First-principles data

O′3-type Na₃Co₂SbO₆; HSE06; electronic permittivity: 3.37; refractive index: 1.83; birefringence: 0.211; reflectance below the gap: 0.087; electronic polarisability: 14.0 Å³ per formula unit
tetragonal La₂Pt₃ZnAl₄ [P4̄m2]; r2SCAN; mean Bader charge (La): 1.59 e; mean Bader charge (Pt): -2.96 e; mean Bader charge (Zn): -0.74 e; mean Bader charge (Al): 1.61 e
rhombohedral Hf₂Al₂NbN₅ [R3̄m]; HISS; density of states within about 0.2 eV of the Fermi level: 0.116 states/eV per atom
monoclinic Li₃Zn₂SbO₆ [C2/m]; r²SCAN with spin–orbit coupling; valence spin splitting: 0.00 meV; valence spin splitting coefficient α: 0.00 eV Å; conduction spin splitting: 0.00 meV; conduction spin splitting coefficient α: 0.00 eV Å
monoclinic LaInF₄ [C2/c]; HSE06; lowest optical phonon at the zone centre (negative if imaginary): 15.05 cm⁻¹
AgZnGaS3 [Cm], Se substituting for S (next to 1 Ag, 1 Ga and 2 Zn), 1 in 18; LDA; calculated widest gap near the Fermi level: 0.521 eV; calculated gap between filled and empty levels: 0.521 eV
trigonal CuPdTe₃ [P3̄m1]; r²SCAN+rVV10; density: 7.55 g/cm³; energy above competing phases: 3 meV/atom; cohesive energy: 3.45 eV/atom; states at Fermi level: 0.42 per eV per atom
WTa3Te8 [P-6m2]; PET-OMAD-S (machine-learned potential) (remark: doubtful: it includes the strain energy of another functional's geometry); energy of formation: -0.27 eV/atom
trigonal lithium aluminum telluride [P3̄m1]; B1WC; calculated smallest direct gap: 2.068 eV
3C-Ag(100)/cubic Y₂O₃(110) contact; r²SCAN+rVV10 with HSE06 band edges (remark: this method failed a lab check: a barrier's change between two metals on one substrate); electron barrier: 2.42 eV; hole barrier: 3.26 eV
monoclinic KIn₅S₈ [C2/m]; r2SCAN; electron density of states mass: 0.20 m_e; effective density of conduction states at 300 K: 2.2e+18 per cm³; distance to the next conduction band: 0.69 eV; hole mass: 1.3 m_e; hole density of states mass: 3.9 m_e; effective density of valence states at 300 K: 1.9e+20 per cm³
CaF2-type NiSi₂(110) with a tetragonal MgF₂(100) overlayer; r²SCAN+rVV10 (remark: this method missed its lab check); static permittivity of the film along the normal: 5.38
orthorhombic La₂CoCu₃ [Pmm2]; r2SCAN; largest spin moment within a sphere: 1.52 μB
CrCmTeO6 [P-31c]; r²SCAN+U shifted to the HSE06 gap; refractive index at 589 nm (across c): 2.03; refractive index at 589 nm (along c): 1.97
tetragonal PrOI(001) with a tetragonal Ti₂N(210) overlayer; r²SCAN+rVV10 (remark: this method failed a lab check: work of separation); work of separation: 0.580 J/m²
(113) triclinic YNb₂O₅N surface [P1]; r2SCAN (remark: may be polar); surface energy: 1.30 J/m2
Sr2Zn4AlGe3 [P-4m2]; r2SCAN; states at the Fermi level: 0.22 per eV per atom
rhombohedral Ag₆Sn₃Ge₄Si₃P₁₂ [R3]; HSE06; calculated least direct gap: 0.63 eV
rhombohedral CaB₉N [R3̄m]; r2SCAN; mean Bader charge (Ca): 1.47 e; mean Bader charge (B): 0.09 e; mean Bader charge (N): -2.24 e
triclinic C₄H₆N₂O₆ [P1̄]; r²SCAN with spin–orbit coupling; valence spin splitting: 0.00 meV; valence spin splitting coefficient α: 0.00 eV Å; conduction spin splitting: 0.00 meV; conduction spin splitting coefficient α: 0.00 eV Å
orthorhombic MnFeAlB₂ [Amm2]; r2SCAN (remark: metallic, and in good metals electrons carry most of the heat); bulk over shear modulus: 1.30; longitudinal sound speed: 8.25 km/s; transverse sound speed: 5.08 km/s; mean sound speed: 5.60 km/s; Debye temperature: 797 K; minimum lattice thermal conductivity: 2.3 W/(m K)
monoclinic manganese tetraphosphide [C2/c]; r2SCAN; magnetisation: 0.16 T; spin polarisation at Fermi level: -100 %
orthorhombic Fe₂CoRhP₂ [Pmc2₁]; r2SCAN; net moment: 0.64 μB/atom
trigonal CdZnSe₂ [P3m1]; r²SCAN+rVV10; gap slope with pressure: 39.3 meV/GPa; calculated gap slope with log volume: -2.30 eV; calculated least direct gap slope with log volume: -2.30 eV; hydrostatic bulk modulus: 58.4 GPa
Cu3Au-type TiPt₃, Li-on-Pt substitution, 1-in-24 replacement; MS-PBEl; density of states within about 0.4 eV of the Fermi level: 0.666 states/eV per atom
rhombohedral Na₂Ta₄O₁₁ [R3̄c], geometry optimized with r2SCAN; r²SCANh; calculated band gap: 4.83 eV; vs measured: band gap 4.1 eV (powder, UV-vis diffuse reflectance)
rhombohedral Sr₃P₂O₈(011̄5)/tetragonal CuGaSe₂(103); r²SCAN+rVV10 with HSE06 band edges; valence offset (film less substrate): -3.66 eV; conduction offset (film less substrate): 2.52 eV
triclinic ScMo₆S₈ [P1]; r2SCAN; elastic constant (C44): 47.0 GPa; elastic constant (C55): 22.1 GPa; elastic constant (C66): 11.1 GPa; elastic constant (C15): 4.5 GPa; elastic constant (C16): 2.3 GPa
perovskite LuGaO₃ [Pnma]; r2SCAN; mean Bader charge (Lu): 2.21 e; mean Bader charge (Ga): 1.99 e; mean Bader charge (O): -1.40 e
tetragonal bismuth copper oxyselenide [P4/nmm], p-type transport; r²SCAN with spin–orbit coupling (remark: The undoped crystal's own electrons and holes change the coefficient by 10 μV/K or more up to 10¹⁸ per cm³ at 300 K, up to 10²⁰ at 600 K and up to 10²⁰ at 900 K, and the second set's often at heavier doping and lower temperature too. Those values, of which some even have their sign reversed, hang on the gap, and on giving electrons and holes the same relaxation time. r2SCAN usually makes a gap too narrow. HSE06 gives these bands a gap of 0.72 eV); Seebeck coefficient at 300 K (doping 1e+18 per cm³): 428 μV/K; Seebeck coefficient at 300 K (doping 1e+19 per cm³): 461 μV/K; Seebeck coefficient at 300 K (doping 1e+20 per cm³): 273 μV/K; Seebeck coefficient at 300 K (doping 1e+21 per cm³): 110 μV/K
trigonal Th₂PuO₆ [P3̄m1]; r²SCAN+U; energy of formation: -4.06 eV/atom
monoclinic C₄H₂₀MnN₄Te₂ [C2/c]; r²SCAN+rVV10; energy above hull: 59 meV/atom; cohesive energy: 3.65 eV/atom; density: 2.37 g/cm³; formation energy with spin-orbit coupling: -0.251 eV/atom